First-principles data

ordered In₀.₅Ga₁.₅O₃ [R3, #146], under uniaxial strain of +1.2% in the [0001] direction by GGA-PBE → lowest optical phonon at the zone centre (negative if imaginary) 128.8 cm⁻¹
L10 PtZn [P4/mmm] by r²SCAN → elastic constant C13 167.4 GPa, elastic constant C33 235.6 GPa, elastic constant C44 85.47 GPa, Drude plasma energy (mean over directions) 7.627 eV, Drude plasma energy (in the basal plane) 6.856 eV, Drude plasma energy (along c) 8.972 eV
InAuCs₂F₆ [Fm3̄m, #225] by HSE → calculated least direct gap 2.49 eV
SnIn₂CdTe₄ [I222, #23] by r2SCAN+rVV10 → volume 30.2 Å³/atom
GeSi11 [P3m1], Co substituting for Si (site 3 of 11), 1 in 33 by PBE+U (remark: doubtful: the moment doesn't fit the electron count, so bands are partly filled on this k-mesh) → net spin moment of the cell 1.238 μB, largest spin moment on one atom 0.943 μB
ScPt2 [Fd-3m] by r²SCAN → calculated band gap 0.00 eV [observed: band gap = 0 eV (Laves, a metal, no gap)]
RuTh (100) [Pm3̄m, #221] by GGA-PBE (remark: perhaps lowered by a distortion) → surface energy 0.99 J/m2
ordered Sn₀.₅Ge₀.₅Te, 2D sheet by PBE0@PBE → calculated smallest direct gap 1.734 eV
AuFeCs₃O₄ [C2/c, #15] by r²SCAN → density 5.94 g/cm³, cohesive energy 3.66 eV/atom
HfO₂ (hafnia) [C2/m, #12] by r²SCAN → magnetic moment 0.00 μB/atom
Hf5Sn2S12 [C2/m] by GGA-PBE → volume 30.6 Å³/atom
CsBr3 [Pnma] by HSE → calculated least direct gap 3.36 eV
CaSn(BO3)2 [R-3], carriers: electrons by PBEsol, with HSE06's band energies → electrons' density-of-states mass on HSE06's bands 0.73 mₑ
Nb₃GeC (131) [Cmcm, #63] by r²SCAN → surface energy 2.19 J/m2
LaCsSe₂ [R3̄m, #166] by r2SCAN+rVV10 → formation energy -2.10 eV/atom
WTaN2 [P3m1], on the lattice of WMoN2 by r2SCAN+rVV10+SOC → density of states within about 0.2 eV of the Fermi level 0.696 states/eV per atom, mean Fermi velocity 2.670 10⁵ m/s
Mo₃Ti [P2/m, #10] by SevenNet-l3i5 (machine-learned potential) → lowest optical phonon at the zone centre (negative if imaginary) 126.6 cm⁻¹
4H-zinc sulphide by GGA-PBEsol → elastic constant C33 144.6 GPa, elastic constant C44 29.37 GPa, Poisson's ratio (Hill average) 0.310, longitudinal speed of sound in a polycrystal 5.450 km/s, transverse speed of sound in a polycrystal 2.861 km/s, elastic Debye temperature 355.6 K [observed: ZnS (F-43m): Poisson's ratio = 0.28 (Cleartran grade), longitudinal speed of sound = 5.4 km/s (from the elastic moduli and density), transverse speed of sound = 2.776 km/s (295 K, Voigt-Reuss-Hill average of measured elastic constants); ZnS (phase not stated): Debye temperature = 339 K]
BaAg2S2 [I4/mmm] by GGA-PBEsol → calculated band gap 0.89 eV
Mn₃CaSi₇ [R3̄c, #167] by GGA-PBE → volume 14.7 Å³/atom
α-magnesium, +1.5% (0001) biaxial strain by GGA-PBE → resistivity times mean free path, ρλ (in the basal plane) 9.884 10⁻¹⁶ Ω m², resistivity times mean free path, ρλ (along c) 9.100 10⁻¹⁶ Ω m², mean in-plane stress, positive in tension 1.192 GPa
Rb₂SeBr₂F₄ [I4/mmm, #139] by r2SCAN+rVV10 → density 3.59 g/cm³, energy above competing phases 43 meV/atom, cohesive energy 3.16 eV/atom
LiN₃ (lithium azide) [R3̄m, #166] by HSE06@PBE → calculated smallest direct gap 5.477 eV
NaYMgSe3 [R3m] by r2SCAN+rVV10 → density 4.04 g/cm³, energy above competing phases 30 meV/atom, cohesive energy 4.36 eV/atom